Crystal; Symmetry; System; measured; Theory; Remark; Result
NaGeSb; R3m; -; -; MS1; -; volume 27.9 Å³ per atom
BaCo2P2 (barium cobalt phosphide); #154; -; -; r²SCAN; -; mean electron mass 0.91 electron masses
Cs3SbS3; #198; -; -; HSE; -; calculated band gap 3.53 eV
intermetallic CoNi5; #187; -; -; r²SCAN; -; "elastic constant (C11) 386 GPa; elastic constant (C12) 161 GPa; elastic constant (C13) 121 GPa; elastic constant (C33) 392 GPa; elastic constant (C44) 67.5 GPa"
LuCdNO; #51; -; -; SevenNet-l3i5 (machine-learned potential); -; "shear modulus (Hill average) 36.43 GPa; Young's modulus (Hill average) 98.39 GPa; Poisson's ratio (Hill average) 0.350; longitudinal speed of sound in a polycrystal 4.335 km/s; transverse speed of sound in a polycrystal 2.080 km/s; elastic Debye temperature 278.4 K"
SrUVO6 (strontium uranium vanadium oxide); #149; -; -; HSE; -; calculated band gap 2.55 eV
YZr2Al; Cmcm; -; -; r²SCAN; -; energy of formation -0.20 eV per atom
wolframite-type zinc tungstate; -; C-on-O substitution, 4g site at (0.28, 0.39, 0.06); -; r²SCAN with HSE06 band edges; further charges may be stable; "unpaired electrons (charge +4) 0.00; unpaired electrons (charge +2) 0.00; unpaired electrons (charge -1) 1; unpaired electrons (charge -2) 0.00"
palladium nitrate (Pd(NO3)2); #14; Cl-on-O substitution, atomic position 4e: 0.03, 0.19, 0.21; -; HSE; -; "transition level above valence band (+1/0) 0.91 eV; transition level below conduction band (+1/0) 2.63 eV; transition level above valence band (0/-1) 2.22 eV; transition level below conduction band (0/-1) 1.32 eV"
ErS2 (erbium sulfide); #129; -; -; r²SCAN+SOC; The undoped crystal's own electrons and holes change the coefficient by 10 μV/K or more up to 10²⁰ per cm³ at 300 K, up to 10²¹ at 600 K and up to 10²¹ at 900 K, and the second set's often at heavier doping and lower temperature too. Those values hang on the overlap, and on giving electrons and holes the same relaxation time. r2SCAN can close a real gap; "undoped Seebeck coefficient (a, 300 K) 1 μV/K; undoped Seebeck coefficient (a, 600 K) 1 μV/K; undoped Seebeck coefficient (a, 900 K) 1 μV/K; undoped Seebeck coefficient (c, 300 K) 10 μV/K; undoped Seebeck coefficient (c, 600 K) 18 μV/K; undoped Seebeck coefficient (c, 900 K) 20 μV/K"
Mg3Pt3Ga2; P63/mcm; -; -; r²SCAN; -; "permittivity at 633 nm (ε1) -18; permittivity at 633 nm (ε2) 13"
beryllium diphosphide (BeP2); #15; Se-on-P substitution, 8f (0.17, 0.06, 0.92); -; r²SCAN with HSE06 band edges; -; emission width at 300 K (hole capture at charge 0) 0.23 eV
Ga2SbP; I-42d; -; -; r²SCAN; -; "hole mass (in the ab plane) 0.40 m_e; hole mass (along c) 0.30 m_e"
La2Pt3AlGe4 (lanthanum platinum aluminum germanide); #115; -; -; r²SCAN; -; states at the Fermi level 0.34 per eV per atom
Nb4CuSi (niobium copper silicide); #124; Ga as a dilute alloying solute; -; r²SCAN; "it replaces Cu; with a chemical potential of -0.03 eV for the replaced atom"; heat of solution from its element -1.43 eV
dicesium disulfide (Cs2S2); #71; H at an interstitial site; -; the study of a defect (r²SCAN+rVV10, against HSE06's band edges); -; "defect's formation energy in mid-gap, under the growth that favours it 0.80 eV; formation energy of interstitial H⁺ at the valence-band top 0.76 eV"
CaAl4S7 (calcium aluminum sulfide); #31; S-site vacancy, Wyckoff position 4b at (0.12, 0.31, 0.31); -; r²SCAN with HSE06 band edges; further charges may be stable; "zero phonon line (electron capture at charge +2) 2.51 eV; relaxation energy (electron capture at charge +2) 1.86 eV"
Rb2PbF4 (rubidium lead fluoride); #55; -; -; r²SCAN; -; "electrons per atom (filled shells, F 2p) 5.7; band centre from the valence band top (filled shells, F 2p) -2.39 eV"
Y3AsP2; I4/mmm; -; -; r²SCAN; -; "interband ε2 (0.5 eV) 0.77; interband ε2 (0.75 eV) 0.65; interband ε2 (1 eV) 6.7; interband ε2 (1.25 eV) 10; interband ε2 (1.5 eV) 11; interband ε2 (2 eV) 10"
intermetallic GaSnBi; #107; -; -; HSE; -; volume 25.6 Å³ per atom
CsEuSiS4; P212121; -; -; r²SCAN+rVV10; -; "elastic constant (C11) 44.7 GPa; elastic constant (C12) 12.3 GPa; elastic constant (C13) 11.3 GPa; elastic constant (C22) 56.8 GPa; elastic constant (C23) 11.2 GPa; elastic constant (C33) 45.4 GPa"
Cm2S3; #62; -; -; r²SCAN shifted to the HSE06 gap; -; "refractive index at long wavelengths 2.80; electronic permittivity 7.84; refractive index at 589 nm 3.07; birefringence at long wavelengths 0.025; birefringence at 589 nm 0.103; onset of direct absorption at 1 per μm 1.63 eV"
zirconium molybdate (ZrMo2O8); #12; -; -; rev-vdW-DF2; -; hole mass (harmonic mean over directions) 2.400 m_e
intermetallic Zr3Co2Cu3; #189; ε_[0001] = -2.25%, uniaxial; -; LAK; -; density of states within about 0.2 eV of the Fermi level 0.770 states/eV per atom
PtH2Cl6; #15; -; -; r²SCAN+rVV10; -; volume 21.7 Å³ per atom
SrSnP2O8; #15; -; -; r²SCAN; -; "nearest neighbours (P–O) 1.51 Å; nearest neighbours (Sn–O) 2.00 Å; nearest neighbours (Sr–O) 2.61 Å"
hexagonal CuAlO2 (11-20)/rhombohedral MnTiO3 (01-12) stack; -; -; -; r²SCAN+rVV10; -; "work of separation 1.78 J/m²; shortest distance across 1.78 Å; interface dipole 0.0681 eV"
bismuth selenide (Bi2Se3); #62; -; -; r²SCAN+rVV10; -; "layer ionisation energy 5.81 eV; layer electron affinity 4.33 eV; layer thickness between outermost nuclei 6.27 Å; layer spacing in the crystal 5.98 Å; shortest contact between layers 3.46 Å"
intermetallic Mg6Ir2Ag; #164; -; -; r²SCAN-L; -; density of states within about 0.2 eV of the Fermi level 0.432 states/eV per atom
alpha-zinc borate phosphate; -; -; -; r²SCAN shifted to the HSE06 gap; -; "onset of direct absorption at 1 per μm 6.22 eV; calculated onset above band gap 0.91 eV; onset of direct absorption at 10 per μm 7.29 eV; direct absorption at 589 nm 0.00 per μm; efficiency of an ideal solar cell 0.5 μm thick by direct absorption 0.0 %"
K2PO2N; Cmcm; -; -; HSE; -; "calculated least direct gap 4.54 eV; calculated band gap with spin-orbit coupling 4.54 eV"
rutile-type osmium dioxide; -; -; volume = 10.75 Å³/atom (diffraction); r²SCAN; -; volume 10.6 Å³ per atom